DFT results

Crystal, Space group, Method, Zero-point volume expansion [% of volume], V(300 K) [Å³ per atom], Density ρ at T = 300 K [g/cm^3], Static bulk modulus B0 [GPa], Bulk modulus B at 0 K [GPa], Bulk modulus B at 300 K [GPa], experimental value
antifluorite Mg2Sn, Fm-3m, r²SCAN, 0.64, 26.15, 3.54, 46, 45, 43, "volume = 25.73 Å³/atom (diffraction), density = 3.53 g/cm³ (antifluorite), bulk modulus = 41.3 GPa (Voigt average from measured stiffnesses)"